Compound & Symmetry & Case & Functional & Remark & Result & expt. \\
\hline
tetragonal RhIr$_{2}$InB (rhodium iridium indium boride) & P4/mmm & - & DFT (r2SCAN) & - & electrons per atom (filled shells, Rh 4d) 8.3; band centre from the Fermi level (filled shells, Rh 4d) -2.89 eV; electrons per atom (filled shells, Ir 5d) 8.0; band centre from the Fermi level (filled shells, Ir 5d) -3.18 eV; electrons per atom (filled shells, In 5s) 1.1; band centre from the Fermi level (filled shells, In 5s) -6.92 eV & - \\
orthorhombic BaGaF$_{5}$ (barium gallium fluoride) & P2$_{1}$2$_{1}$2$_{1}$ & Sn on the Ga site (Sn$_\text{Ga}$) & r2SCAN with HSE06 band edges & - & emission width at 300 K (hole capture at charge -1) 0.83 eV & - \\
rhombohedral Ag1 C1 N1 O1 & R3m & - & G0W0+BSE & - & binding energy of the lowest direct exciton 0.853 eV; energy of the lowest bright exciton 3.257 eV; refractive index at 589 nm with excitons 1.769 & - \\
hexagonal indium phosphide (InP) & P6$_{3}$/mmc & at 2 GPa & PET-OMat-S (machine-learned potential) & - & lowest optical phonon at the zone centre (negative if imaginary) 65.66 cm⁻¹ & - \\
RbLiPr2S4 & Cmcm & - & r2SCAN+rVV10 & - & hole mass (along c) 0.78 m_e; hole mass (along a) 2.7 m_e; hole mass (along b) 5.8 m_e & - \\
orthorhombic Ca$_{2}$CoO$_{4}$ (calcium cobalt oxide) & Pnma & - & DFT (r2SCAN) & - & density 3.47 g/cm³; cohesive energy 5.20 eV/atom & - \\
monoclinic cobalt metavanadate (CoV$_{2}$O$_{6}$) & C2/m & - & DFT-PBEsol & - & volume 12.5 Å³ per atom & CoV2O6 (C2): volume = 11.12 Å³/atom (diffraction) \\
triclinic Tl$_{2}$Ni(H$_{2}$P$_{2}$O$_{7}$)$_{2}$·2H$_{2}$O & P$\bar{1}$ & at 300 K & r2SCAN+U+rVV10 & - & frequency below which heat is carried (50%) 40 cm-1; frequency below which heat is carried (90%) 337 cm-1 & - \\
Ga$_{0.125}$In$_{0.875}$As/GaSb$_{0.375}$As$_{0.625}$, coherently strained to (001)-oriented InP & - & - & HSE06 + spin-orbit coupling & - & electron barrier from the first layer into the second 0.509 eV; hole barrier from the first layer into the second -0.241 eV; computed first layer's gap 0.369 eV; computed second layer's gap 0.637 eV & - \\
amorphous C58Si16N14H12 at 2.920 g/cm³ & - & - & r2SCAN+rVV10 & a learned potential made the glass; the glass is under strong stress; the alloy has partly unmixed; this method failed its lab check; its conductivities tend to be low & Allen-Feldman thermal conductivity (600 K) 1.98 W/(m K) & - \\
Ba3ZnPtO6 & R-3c & Zn vacancy & r2SCAN with HSE06 band edges & further charges may be stable & unpaired electrons (charge 0) 2; unpaired electrons (charge -1) 1; unpaired electrons (charge -2) 0.00 & - \\
Ca2Ga5Ge & Cmcm & - & DFT (r2SCAN) & - & colour CIELAB (L*) 81; colour CIELAB (a*) 0.00; colour CIELAB (b*) -2; colour CIELAB (C*) 2 & - \\
monoclinic CaAg$_{2}$IrF$_{8}$ (calcium silver iridium fluoride) & P2/m & - & DFT (r2SCAN) & - & volume 13.9 Å³ per atom & - \\
tetragonal Mn-Ni-Rh-Sn compound MnNiRhSn & I$\bar{4}$m2 & - & DFT (r2SCAN) & - & shear modulus 58.2 GPa; Young's modulus 156 GPa; Poisson ratio 0.34; density 9.54 g/cm³; hydrostatic bulk modulus 162 GPa; universal anisotropy index 2.3 & - \\
cubic Pd-Cu-In compound Pd$_{3}$CuIn$_{4}$(111) surface & Im$\bar{3}$m & - & DFT (r2SCAN) & - & surface energy 1.01 J/m² & - \\
monoclinic lithium ytterbium tetraphosphate (LiYbP$_{4}$O$_{12}$) & C2/c & - & DFT (r2SCAN) & - & cohesive energy 5.44 eV/atom; density 3.78 g/cm³; formation energy with spin-orbit coupling -2.597 eV/atom & - \\
SmAlO3 & Pnma & - & rVV10 & - & isotropic shear modulus 110 GPa; isotropic Young's modulus 274 GPa; isotropic Poisson's ratio 0.247; elastic constant C11 276 GPa; elastic constant C12 104 GPa; elastic constant C13 104 GPa & shear modulus = 123 GPa (perovskite, isotropic aggregate value) \\
rhombohedral Hf-Ni compound HfNi$_{3}$ & R$\bar{3}$m & - & r2SCAN + spin-orbit coupling & The undoped crystal's own electrons and holes change the coefficient by 10 μV/K or more up to 10²¹ per cm³ at 300 K, up to 10²¹ at 600 K and up to 10²¹ at 900 K, and the second set's often at heavier doping and lower temperature too. Those values, of which some even have their sign reversed, hang on the overlap, and on giving electrons and holes the same relaxation time. HSE06 gives these bands no gap & undoped Seebeck coefficient (a, 300 K) -3 μV/K; undoped Seebeck coefficient (a, 600 K) 3 μV/K; undoped Seebeck coefficient (a, 900 K) 11 μV/K; undoped Seebeck coefficient (c, 300 K) -38 μV/K; undoped Seebeck coefficient (c, 600 K) -40 μV/K; undoped Seebeck coefficient (c, 900 K) -31 μV/K & - \\
SiBiP & Cc & - & r2SCAN+rVV10 & - & field gradient Vzz (P) -4.22 ×10²¹ V/m²; field gradient's asymmetry (P) 0.09 & - \\
tetragonal ordered LaP$_{0.5}$Sb$_{0.5}$ & P4/mmm & - & MACE-MPA-0 (machine-learned potential) & - & volume 31.6 Å³ per atom & - \\
Mn2CoAl & F-43m & +1.5% biaxial strain in the (110) plane, other dimensions held & DFT-PBEsol & doubtful & largest spin moment on one atom 2.532 μB; energy relative to the unstrained cell 6.693 meV/atom; mean in-plane stress, positive in tension 6.263 GPa & - \\
orthorhombic perovskite calcium hafnium sulfide & - & Li on the Ca site (Li$_\text{Ca}$) & r2SCAN with HSE06 band edges & further charges may be stable & transition level above valence band (+3/-1) 0.32 eV; transition level below conduction band (+3/-1) 2.02 eV & - \\
orthorhombic MgSn$_{2}$Sb$_{3}$ (magnesium tin antimonide) & Immm & - & DFT (r2SCAN) & - & energy of formation -0.04 eV per atom & - \\
orthorhombic Nb-Ru-Al compound NbRu$_{6}$Al$_{5}$(001) surface & Immm & - & the study of adsorption in HSE06 (starting from r2SCAN's structures) & - & adsorption energy of H by HSE06 -0.91 eV; adsorption energy of CO by HSE06 -2.231 eV; adsorption energy of H less that of CO by HSE06 1.32 eV & - \\